* barium ruthenium oxide BaRu2O8 (space group C2/m): DFT-r2SCAN arithmetic mean of the phonon frequencies 329 cm⁻¹, Debye temperature from the first moment of the phonon density of states 630 K, maximum phonon gap width Δω_max 413 cm⁻¹, ZPE 61.1 meV per atom, specific heat at constant volume at 298 K 0.457 kJ/(kg K)
* tetragonal YOCl (space group P4/nmm): DFT-r2SCAN enthalpy of formation -3.46 eV atom⁻¹ [experimental value: formation enthalpy -1005 kJ/mol (powder, 298 K, solution calorimetry in 4 N HCl)]
* Ba-La-Pt compound BaLaPt2 (space group P4/mmm): DFT-r2SCAN elastic constant C11 110 GPa, elastic constant C12 44.7 GPa, elastic constant C13 40.0 GPa, elastic constant C33 117 GPa, elastic constant C44 13.4 GPa, elastic constant C66 17.1 GPa
* Mg3CoCl8 (space group R-3m): r2SCAN+U+rVV10 max. phonon frequency 380 cm⁻¹, zone-center wavenumber νLO of the highest longitudinal mode 377 cm⁻¹, arithmetic mean of the phonon frequencies 199 cm⁻¹, Debye temperature from the first moment of the phonon density of states 383 K, maximum phonon gap width Δω_max 0 cm⁻¹, ZPE 37.1 meV per atom
* scheelite-type SrWO4: revPBE (remark: the highest polar mode's) TO(Γ) frequency 774 cm⁻¹
* Ta-Nb-Mo-Mn compound TaNbMoMn (space group F-43m): DFT-r2SCAN on-site magnetic moment m_Ta -0.27 Bohr magnetons, on-site magnetic moment m_Nb -0.32 Bohr magnetons, on-site magnetic moment m_Mo 0.17 Bohr magnetons, on-site magnetic moment m_Mn 1.34 Bohr magnetons
* AlSiS (space group R-3m): HSE06 + SOC thermopower S (undoped, a direction, 900 K) 237 μV/K, Seebeck coefficient Sc of the undoped material at 900 K -1028 μV/K
* Ta3S2(010)/GeSe(001) junction: r2SCAN+rVV10 (remark: this method failed a lab check: work of separation) interface separation energy 0.292 J/m²
* Gd2InGe2 (space group P4/mbm): DFT-r2SCAN volume 23.3 A^3/atom [experimental value: volume 22.78 Å³/atom (120 K, diffraction)]
* barium lanthanum titanium oxide BaLa4Ti4O15 (space group P3c1): DFT-r2SCAN rate of change of the band gap with pressure 0.8 meV/GPa, computed volume deformation potential of the band gap aV -0.12 eV, computed hydrostatic deformation potential of the lowest direct gap (dE/d ln V) -0.19 eV, bulk modulus 149 GPa
* Ge2TeSe (space group Pm): r2SCAN + SOC (remark: The undoped crystal's own electrons and holes change the coefficient by 10 μV/K or more up to 10¹⁸ per cm³ at 300 K, up to 10¹⁹ at 600 K and up to 10²⁰ at 900 K, and the second set's often at heavier doping and lower temperature too. Those values hang on the gap, and on giving electrons and holes the same relaxation time. r2SCAN usually makes a gap too narrow. HSE06 gives these bands a gap of 0.11 eV) undoped σ/τ along the least conducting axis at 300 K 0.35 ×10¹⁸ per Ω m s, undoped σ/τ along the least conducting axis at 600 K 1.5 ×10¹⁸ per Ω m s, undoped σ/τ along the least conducting axis at 900 K 3.5 ×10¹⁸ per Ω m s
* Rh2FeSi (space group I4/mmm): DFT-r2SCAN enthalpy of formation -0.56 eV atom⁻¹